Simulation summary

- AlRhNiHf in #216: r2SCAN imaginary part of the dielectric constant due to interband transitions at 0.5 eV 160, imaginary part of the dielectric constant due to interband transitions at 0.75 eV 53, imaginary part of the dielectric constant due to interband transitions at 1 eV 38, imaginary part of the dielectric constant due to interband transitions at 1.25 eV 22, imaginary part of the dielectric constant due to interband transitions at 1.5 eV 15, imaginary part of the dielectric constant due to interband transitions at 2 eV 10
- IrNa2K3O6 in #12: r2SCAN mean Ir spin magnetic moment including the spin polarization it induces 1.98 Bohr magnetons
- YLaS2 in #160: r2SCAN reflectance (λ = 450 nm) 23 %, reflectance (λ = 550 nm) 34 %, reflectance (λ = 633 nm) 58 %, reflectance (λ = 650 nm) 62 %
- Rh5Ir in C2/m: r2SCAN Rh-4d N(E_F) per eV per Rh atom 1.11, Ir-5d N(E_F) per eV per Ir atom 1.10
- MoW in #129, (101) surface plane, outermost layer a half-occupied layer of Mo, subsurface MoW: r2SCAN direction-averaged surface stress (tensile positive) 2.0 N/m
- TaCoSr2O6 in #225, CB electrons: r2SCAN+U+SOC largest ratio of power factor to scattering time at room temperature 38 ×10¹⁰ W/(m K² s), largest ratio of power factor to scattering time at 600 K 68 ×10¹⁰ W/(m K² s), largest ratio of power factor to scattering time at 900 K 97 ×10¹⁰ W/(m K² s)
- Ga4AuRh5 in #123: r2SCAN imaginary part of the dielectric constant due to interband transitions at 0.5 eV 42, imaginary part of the dielectric constant due to interband transitions at 0.75 eV 30, imaginary part of the dielectric constant due to interband transitions at 1 eV 31, imaginary part of the dielectric constant due to interband transitions at 1.25 eV 26, imaginary part of the dielectric constant due to interband transitions at 1.5 eV 22, imaginary part of the dielectric constant due to interband transitions at 2 eV 18
- Ga2CuAgO4 in #187, Ag_Cu, under the most favorable growth conditions for the defect: r2SCAN with HSE06 band edges energy of defect formation with the Fermi level at the gap centre 0.15 eV
- BaMgAsF in P4/nmm, Li on Mg's site, in the growth that favours it most: r2SCAN with HSE06 band edges energy of defect formation with the Fermi level at the gap centre 0.02 eV
- C15H17N3O5 in #4: r2SCAN+rVV10 calculated E_g (direct) 4.32 eV
- Co2N in Pnnm, +2.4% biaxial strain in the (001) plane: LDA mean atomic volume 8.8 Å³/atom [lab value: unstrained Co2N (Pnnm): volume = 9.52 Å³/atom (diffraction)]
- Mn3ScSi in #129: r2SCAN theoretical density 5.02 g/cm^3, energy above the convex hull of competing phases 44 meV per atom, E_coh 4.04 eV atom⁻¹, D(E_F) 0.53 per eV per atom
- PdK2S2 in #71: r2SCAN compression modulus 38 GPa
- LiTlS in P4/nmm, self-trapped hole: r2SCAN+rVV10 (remark: no self-trapped carrier was found) self-trapping energy 0.00 eV
- amorphous Ge13Ga8Te41.1Se37.9: r2SCAN+D3 (remark: a learned potential made the glass) calculated bandgap without tail states 1.184 eV
- Sc8Ni2Au in C2/m: r2SCAN principal EFG component V_zz at the Ni site -4.05 ×10²¹ V/m², η_Q(Ni) 0.37, Ni quadrupolar coupling constant C_Q (absolute value) 15.9 MHz, maximum nickel nuclear quadrupole resonance (NQR) frequency 8.12 MHz
- SnTe2Se6 in C2/m: r2SCAN+rVV10 shifted to the HSE06 gap refractive index (589 nm, 24° from c) 4.17, refractive index along the b axis at 589 nm 4.99, refractive index n at 36° from [100] (λ = 589 nm) 5.12
- PuCeH2I4 in #187: r2SCAN+rVV10 electron eff. mass (ab plane) 7.7 mₑ
- Ba3Sc2Cu2O5S2 in I4/mmm, -0.75% uniaxial strain along [001]: r2SCAN static dielectric constant ε_0 21.9
- Ga2Sc6ON in #225: r2SCAN single-crystal elastic constant C11 239 GPa, single-crystal elastic constant C12 53.0 GPa, single-crystal elastic constant C44 81.8 GPa
- Al2GaAs3 in #119: PBEsol mean atomic volume 22.9 Å³/atom
- Mg4YSr3 in #123: r2SCAN average atomic basin volume of strontium from Bader analysis 25.3 Å^3, average atomic basin volume of yttrium from Bader analysis 26.7 Å^3, average atomic basin volume of magnesium from Bader analysis 43.0 Å^3
- Tl2SiF6 in #225: r2SCAN conduction-band density-of-states effective mass 1.3 mₑ, conduction-band effective DOS at room temperature 3.7e+19 cm^-3, E_CB2 − E_CB1 0.97 eV, m_h* 1.4 mₑ, hole DOS mass m_dh 4.2 mₑ, N_V (300 K) 2.2e+20 cm^-3
- Ni3Si4 in #166: r2SCAN nearest-neighbour bond length d(Ni–Si) 2.26 Å, smallest nickel–nickel separation d_min 2.35 Å